Values from experiment

## K2TcF6 (P-3m1, Z = 1, 213 K, diffraction)
Measured results
unit cell volume: 134.2 Å³

## V2Pb2Se2O11 (P-1, Z = 2, 293 K, diffraction)
Measured results
unit cell volume: 477.4 Å³

## GdCuMg (P-62m, Z = 3, polycrystal, Guinier powder X-ray diffraction)
Measured results
unit cell volume: 196 Å³

## HoCo12B6 (SrNi12B6 type, R-3m, hexagonal axes, Z = 3, 78 K)
Measured results
unit cell volume: 567.8 Å³

## ZrZn2 (Fd-3m, 24 atoms per cell, diffraction)
Measured results
unit cell volume: 404.7 Å³

## Mg2SnO4 (spinel, Fd-3m, 56 atoms per cell)
Measured results
unit cell volume: 647.2 Å³

## Ir3W (P63/mmc, 8 atoms per cell, powder, time-of-flight neutron diffraction)
Measured results
unit cell volume: 115.1 Å³

## LiYO2 (P21/c, 16 atoms per cell, diffraction)
Measured results
unit cell volume: 206 Å³